DFT results

With r²SCAN, we obtain for Sc3IrAl3Si2 (scandium iridium aluminum silicide) (space group P-62m) a shear modulus of 88.9 GPa, a Young's modulus of 214 GPa, a Poisson ratio of 0.20, a density of 5.02 g/cm³, a hydrostatic bulk modulus of 120 GPa and a universal anisotropy index of 0.15.

With r²SCAN, we obtain for the Hf-Nb-Al compound HfNbAl2 (space group P4/mmm) a states at the Fermi level per eV per atom of its element (Hf 5d) of 0.64, a states at the Fermi level per eV per atom of its element (Nb 4d) of 0.79 and a states at the Fermi level per eV per atom of its element (Al 3p) of 0.17.

With r²SCAN, we obtain for the Cu-Ga compound Cu5Ga3 (space group Cmmm) a states at the Fermi level per eV per atom of its element (Cu 3d) of 0.096, a states at the Fermi level per eV per atom of its element (Ga 4s) of 0.11 and a states at the Fermi level per eV per atom of its element (Ga 4p) of 0.33.

Calculations on AgZn2InTe4 (silver zinc indium telluride) (space group I-42m) with r2SCAN+rVV10 and r2SCAN (remark: signs depend on the cell's orientation) yield a piezoelectric stress coefficient (e14) of 0.01 C/m² and a piezoelectric stress coefficient (e36) of 0.00 C/m².

Calculations on NiSb(10-10) [P63/mmc] on top of Mg3Nb6O11(11-20) [P-3m1] with r2SCAN+rVV10 yield a shortest distance across of 2.62 Å and an interface dipole of 1.35 eV.

With r2SCAN+U+rVV10, we obtain for Mn2Sn2O5 (space group P21/c) a formation energy of -1.8 eV per atom.

With HSE06, we obtain for Ni2B (dinickel boride) (space group I4/mcm) (under 8 GPa) a volume of 8 Å³ per atom. Experimentally, Ni2B (I4/mcm) at ambient pressure has a volume of 8.82 Å³/atom (diffraction).

With r2SCAN with HSE06 band edges, we obtain for a La-for-Sr substitution in W2Zn2SrBa3O12 (space group R3m) (remark: further charges may be stable) an emission width at 300 K (hole capture at charge 0) of 0.65 eV.

With r2SCAN-L, we obtain for PdB (space group I41/amd) a density of states within about 0.2 eV of the Fermi level of 0.287 states/eV per atom.

With r²SCAN, we obtain for Er3CuSiS7 (space group P63) an electronic permittivity of 6.89, an ionic permittivity of 8.30, a refractive index of 2.63, a birefringence of 0.054, a reflectance below the gap of 0.201 and an electronic polarisability of 37.2 Å³ per formula unit.

Calculations on the (110) facet of ZnO (zinc oxide) (space group I4/m) (11.6 Å thick film) with PBEsol yield a surface electron affinity of 4.5 eV. Experimentally, ZnO (P63mc) has a surface electron affinity of 4.2 eV.

Calculations on electrons in the conduction band of C4H6ClLiO6 (space group P-1) with HSE06 + spin-orbit coupling (remark: The electrons are so heavy that they may hop rather than move in bands, which the calculation assumes) yield a highest power factor over relaxation time (300 K) of 7.8 ×10¹⁰ W/(m K² s), a highest power factor over relaxation time (600 K) of 12 ×10¹⁰ W/(m K² s) and a highest power factor over relaxation time (900 K) of 12 ×10¹⁰ W/(m K² s).

With PBEsol, we obtain for ZnHf4InC2 (zinc hafnium indium carbide) (space group P-6m2) a formation energy of -0.7 eV per atom.

Calculations on an Y-for-Al substitution next to an Y-for-Al substitution in wurtzite aluminum nitride with PBE0 yield a transition level above valence band (+1/0) of 0.55 eV and a transition level above valence band (0/-1) of 5.85 eV.

With r2SCAN+rVV10, we obtain for Ni4AgZn4Al (space group P4/m) a volume of 12 Å³ per atom.

With r²SCAN, we obtain for SrTi4P6O24 (space group R-3) a highest polar longitudinal frequency of 1236 cm-1.

With r2SCAN+rVV10, we obtain for the Ca-Pt-Cd compound CaPtCd (space group Pnma) a bulk modulus of 81 GPa.

Calculations on schreibersite (triiron phosphide) with r²SCAN yield a nearest neighbours (Fe–P) of 2.27 Å.

Calculations on the Fe-Co-Ga compound Fe3Co4Ga (space group P4/mmm) with r²SCAN yield a plasma frequency of 5.66 eV, a rms Fermi velocity of 9.09 ×10⁵ m/s, a resistivity times mean free path of 14.7 ×10⁻¹⁶ Ω m², a lowest plasma frequency of 5.54 eV, a highest plasma frequency of 5.90 eV and a resistivity times mean free path along best axis of 14.5 ×10⁻¹⁶ Ω m².

With HSE06, we obtain for HfTi3P2 (space group I4mm) a lowest optical phonon at the zone centre (negative if imaginary) of 129.6 cm⁻¹.

Calculations on electrons in CdZnSeS (space group P3m1) with HSE06 + spin-orbit coupling yield a highest power factor over relaxation time (300 K) of 1.6 ×10¹⁰ W/(m K² s), a highest power factor over relaxation time (600 K) of 4.3 ×10¹⁰ W/(m K² s) and a highest power factor over relaxation time (900 K) of 7.8 ×10¹⁰ W/(m K² s).

With LDA, we obtain for TaMo2Te6 (tantalum molybdenum telluride) (space group P-6m2) a density of states within about 0.2 eV of the Fermi level of 0.356 states/eV per atom.

With r2SCAN+rVV10, we obtain for Rb2Ce2USe6 (rubidium cerium uranium selenide) (space group C2/m) a magnetic moment of 0.4 μB per atom.

With HSE06 + spin-orbit coupling, we obtain for holes in AgZn2GaS4 (space group I-42m) a highest power factor over relaxation time (300 K) of 20 ×10¹⁰ W/(m K² s), a highest power factor over relaxation time (600 K) of 47 ×10¹⁰ W/(m K² s) and a highest power factor over relaxation time (900 K) of 64 ×10¹⁰ W/(m K² s).

With r²SCAN, we obtain for scheelite-type ScVO4 (space group I41/a) a quadrupole coupling size (V) of 8.37 MHz, a highest NQR line (V) of 1.79 MHz, a field gradient Vzz (O) of 3.18 ×10²¹ V/m², a field gradient's asymmetry (O) of 0.73, a quadrupole coupling size (O) of 1.97 MHz and a highest NQR line (O) of 0.545 MHz.

Calculations on CuSiS2Se (space group C2/m) (biaxial ε∥ = +2.4%, (001) plane) with r2SCAN+rVV10 yield a lattice constant a of 13.04 Å, a lattice constant b of 3.469 Å, a lattice constant c of 9.410 Å, a density of 3.682 g/cm³, a mean distance to the nearest neighbour of 2.202 Å and a shortest distance from Se to its first shell of neighbours of 2.280 Å.

Calculations on TbFeC (space group P42/mmc) with r²SCAN yield a density of 7.82 g/cm³ and a states at Fermi level of 0.174 per eV per atom.

With r²SCAN, we obtain for Pt8Cu3B2 (platinum copper boride) (space group C2/m) a states at Fermi level with spin-orbit coupling of 0.42 per eV per atom and a cohesive energy with spin-orbit coupling of 5.13 eV/atom.

With MACE-MPA-0 (machine-learned potential), we obtain for HgZn4SSe4 (space group R3m) (+0.5% biaxial strain in the (10-10) plane) (remark: without LO-TO splitting) a highest zone-center phonon of 292 cm⁻¹.

With r²SCAN, we obtain for PdAu2O4 (palladium gold oxide) (space group P4/ncc) (T = 300 K) a frequency below which heat is carried (50%) of 66 cm-1 and a frequency below which heat is carried (90%) of 148 cm-1.

Calculations on the (105) surface of Cu2MgSiS4 (space group I-42m) (ending in Cu over S and Mg, from the bulk band edges) with r²SCAN yield a surface ionization energy of 5.2 eV.

Calculations on Dy2O3(110) [Ia-3] on top of InGaSb2(112) [P-4m2] [zincblende (110)] with r2SCAN+rVV10 yield a work of separation of 0.55 J/m², a shortest distance across of 1.88 Å and an interface dipole of -1.33 eV.